Formula & Space group & Method & Result & measured \\
\hline
triclinic ReTiPb$_2$O$_6$ & P-1, No. 2 & r²SCAN & density ρ 9.91 g cm⁻³; signed distance to the hull of all other phases (positive above) 56 meV atom⁻¹; energy of cohesion 5.45 eV/atom & - \\
orthorhombic SbAs & Pnma, No. 62 & vdW-DF-cx & density ρ 6.34 g cm⁻³; density of states at the Fermi energy 0.10 per eV per atom & SbAs (hexagonal, R-3m): density 6 g/cm³ (298 K) \\
trigonal Al$_2$CaC$_2$ & P-3m1, No. 164 & PET-OMat-S (machine-learned potential) & formation energy per atom -0.3 eV/atom & - \\
Heusler Ni2MnSb & Fm-3m & r²SCAN & magnetic moment per atom 1.1 Bohr magnetons per atom & saturation moment per atom 0.8175 μB (low-temperature magnetization) \\